Benchmark for K4UO2(PO4)2 (P42/nmc)

Volume
- calculated, r²SCAN: 16.59 Å³/atom
- experiment: 17.03 Å³/atom (diffraction)